Calculated properties

| compound | symmetry | system | method | remark | result | observed |
|---|---|---|---|---|---|---|
| W2Co2NiRh | C2 | +1.6% biaxial strain in the (001) plane | PBEsol | - | density of states within about 0.2 eV of the Fermi level 1.069 states/eV per atom; energy relative to the unstrained cell 10.74 meV/atom; mean in-plane stress, positive in tension 8.309 GPa | - |
| monoclinic CuAu$_3$Al$_2$ | C2/m, no. 12 | - | r2SCAN | - | states at Fermi level with spin-orbit coupling 0.28 per eV per atom | - |
| beta′-gadolinium molybdate | - | Gd-155 Mossbauer data | r2SCAN | - | mean isomer shift against a source in SmPd3 0.57 mm/s | - |
| rhombohedral ZrHTeBr | R3m, no. 160 | - | r²SCAN+rVV10 | - | electron density of states mass 3.2 m_e; effective density of conduction states at 300 K 1.4e+20 per cm³; distance to the next conduction band 0.46 eV; hole mass 0.76 m_e; hole density of states mass 2.9 m_e; effective density of valence states at 300 K 1.3e+20 per cm³ | - |
| orthorhombic La$_3$AlO$_6$ | Cmc2$_1$, no. 36 | magnesium on the lanthanum site, site 8b, x/a = 0.19, y/b = 0.39, z/c = 0.04 | HSE06 | further charges may be stable | transition level above valence band (+1/-1) 1.48 eV; transition level below conduction band (+1/-1) 4.32 eV | - |
| hexagonal Sc$_3$Ru$_3$Sn$_2$Si | P$\bar{6}$2m, no. 189 | - | r2SCAN | - | unscreened plasma energy of free electrons 2.81 eV; least unscreened plasma energy over polarisations 0.58 eV; lowest plasmon 17.82 eV; sunlight absorbed by an opaque piece 46 %; daylight through a 10 nm film 25 %; width of hyperbolic range 0.31 eV | - |
| monoclinic zirconium oxide | P2$_1$/c, no. 14 | strontium–gallium complex (Sr$_{\mathrm{Zr}}$–Ga$_{\mathrm{Zr}}$) | PBE0 | - | binding energy (positive if they attract) (Ga_Zr(-1) + Sr_Zr(-2) → Ga_Zr–Sr_Zr(-3)) 0.13 eV | - |
| TiCrGe | P-62m | - | r2SCAN | - | permittivity at 633 nm (ε1) 7.4; permittivity at 633 nm (ε2) 27 | - |
| Pd$_5$B$_2$(100) on Y$_3$Ge$_4$(001) | - | - | r²SCAN+rVV10 | - | work of separation 3.07 J/m²; shortest distance across 2.45 Å; contact potential 1.81 eV | - |
| tetragonal Ti$_2$NbFe | P4/mmm, no. 123 | - | r2SCAN | - | colour CIELAB (L*) 80; colour CIELAB (a*) 1; colour CIELAB (b*) 3; colour CIELAB (C*) 3 | - |
| monoclinic ordered LaIn$_{0.5}$Ga$_{0.5}$O$_3$ | P2$_1$/c, no. 14 | temperature: 600 K | r2SCAN | - | cubic forces at classical thermal displacements percent of harmonic 22; four phonon percent of heat carrying phonons scattering 11; tunnelling percent of conductivity 29 | - |
| polar orthorhombic hafnium dioxide | - | diffusion of interstitial tin, neutral charge state | HSE06 | - | migration barrier (along [1 0 0]) 1.54 eV | - |
| stannite Cu$_2$ZnSiTe$_4$ | - | - | r2SCAN | - | lattice thermal conductivity in its best direction at 300 K by the Boltzmann equation in r2SCAN 9.25 W/(m K) | - |
| CuInO$_2$(01$\bar{1}$2) on ZnPdF$_6$(12$\bar{3}$2) | - | - | r²SCAN+rVV10 | - | work of separation 1.14 J/m²; shortest distance across 1.94 Å; interface dipole -3.13 eV | - |
| tetragonal RhTaO$_4$ | I4$_1$md, no. 109 | electrons as charge carriers | r²SCAN+SOC | The undoped crystal's own electrons and holes change the coefficient by 10 μV/K or more up to 10¹⁸ per cm³ at 900 K, and the second set's often at heavier doping and lower temperature too. Those values hang on the gap, and on giving electrons and holes the same relaxation time. r2SCAN usually makes a gap too narrow. HSE06 gives these bands a gap of 2.72 eV | Seebeck coefficient at 300 K (doping 1e+18 per cm³) -656 μV/K; Seebeck coefficient at 300 K (doping 1e+19 per cm³) -458 μV/K; Seebeck coefficient at 300 K (doping 1e+20 per cm³) -263 μV/K; Seebeck coefficient at 300 K (doping 1e+21 per cm³) -97 μV/K | - |
| Mg2SiO4 | I-42d | - | PBEsol | without LO-TO splitting | top optical phonon 934 cm⁻¹ | Mg2SiO4 (Fd-3m): highest zone-centre phonon 834 cm⁻¹ (Raman) |